MnCoGe in P-62m was studied in r2SCAN meta-GGA, where its net magnetization equals 1.56 μB per atom. In experiments on MnCoGe (Pnma), the saturation moment per atom is 1.387 μB (polycrystal, 5 K, SQUID magnetometry). CrPt₈Zn₂ in C2/m was studied in r2SCAN meta-GGA, where its net magnetization equals 0.00 μB per atom. Within DFT-LDA, FeNi₄ in I4/m is found to have a net magnetization of 0.97 μB per atom. When Ni0.8Fe0.2 (alloy, Fm-3m) is measured, the saturation moment per atom is 1 μB. Within r2SCAN meta-GGA, Mn₃Ni₆PdPt₂ in C2/m is found to have a net magnetization of 1.37 μB per atom. Within r2SCAN meta-GGA, AlCa₃N₃ in P2₁/c is found to have a net magnetization of 0.00 μB per atom. Within r2SCAN meta-GGA, Cu2MnTe4 in Imma is found to have a net magnetization of 0.47 μB per atom. Within r2SCAN meta-GGA, Ca₄N₄Ru in P-1 is found to have a net magnetization of 0.00 μB per atom. NaNp₂Rb₃Te₆ in C2/m was studied in r2SCAN+rVV10, where its net magnetization equals 0.00 μB per atom. Within PBEsol+U, the (0001) surface of Ho2O3 in P-3m1 (11.5 Å film) (remark: not the ground state) is found to have a net magnetization of 1.60 μB per atom. F₄Ir in Fdd2 (at p = 5 GPa) was studied in DFT-LDA (remark: doubtful: the smearing may have much effect on the result), where its net magnetization equals 0.21 μB per atom. IrNiZr in Imma was studied in r2SCAN meta-GGA, where its net magnetization equals 0.00 μB per atom. Within r2SCAN meta-GGA, CuGeNO in Pmc2₁ is found to have a net magnetization of 0.00 μB per atom. Co₂Cr in Cmcm was studied in r2SCAN meta-GGA, where its net magnetization equals 0.00 μB per atom. LuCu2O4 in I41/a was studied in r2SCAN meta-GGA, where its net magnetization equals 0.00 μB per atom. In2SiSe5 in Pnnm was studied in r2SCAN+rVV10, where its net magnetization equals 0.00 μB per atom. Within r2SCAN meta-GGA, Al₈Co₄Ni₃Rh₉ in Pmma (remark: the magnetic order is undecided) is found to have a net magnetization of 0.43 μB per atom. Au₃Co₂Cu₅Fe₂ in Cm (-1.5% biaxial strain parallel to (001)) was studied in DFT (PBEsol), where its net magnetization equals 0.74 μB per atom. O₃SZn in Pnma was studied in r2SCAN meta-GGA, where its net magnetization equals 0.00 μB per atom. Within r2SCAN meta-GGA, GaPdZr₆ in Pm-3 is found to have a net magnetization of 0.05 μB per atom. Within r2SCAN meta-GGA, Mg₃Rh₁₃ in Amm2 is found to have a net magnetization of 0.28 μB per atom. Within r2SCAN+rVV10, K₂MnTe₆Zr₂ in C2/m is found to have a net magnetization of 0.00 μB per atom. Fe₃Ge₂MnNi₂ in Fmmm was studied in HSE06 hybrid DFT, where its net magnetization equals 1.67 μB per atom. Within DFT (PBEsol), O₅VW in Amm2 is found to have a net magnetization of 0.11 μB per atom. GeNi₃S₅ in R-3m was studied in r2SCAN+rVV10 (remark: the magnetic order is undecided), where its net magnetization equals 0.00 μB per atom. Within r2SCAN+U+rVV10, Rb2MnGeCl6 in Fm-3m is found to have a net magnetization of 0.00 μB per atom. Within r2SCAN meta-GGA, Bi₃O₆Sc in Ia-3 is found to have a net magnetization of 0.00 μB per atom. Within r2SCAN meta-GGA, Fe₂PtTi in P4/mmm is found to have a net magnetization of 0.96 μB per atom. Within r2SCAN+D4, GePaTe in P4/nmm is found to have a net magnetization of 0.00 μB per atom. Within r2SCAN meta-GGA, Ge₂IrLa₄ in C2/m is found to have a net magnetization of 0.04 μB per atom. Ga₃RhTi₂ in P6₃/mmc was studied in r2SCAN meta-GGA, where its net magnetization equals 0.00 μB per atom. Within r2SCAN+rVV10, GaKSe₄Si in I222 is found to have a net magnetization of 0.00 μB per atom. Within r2SCAN meta-GGA, Mn₂PdS₄ in Fd-3m is found to have a net magnetization of 0.87 μB per atom.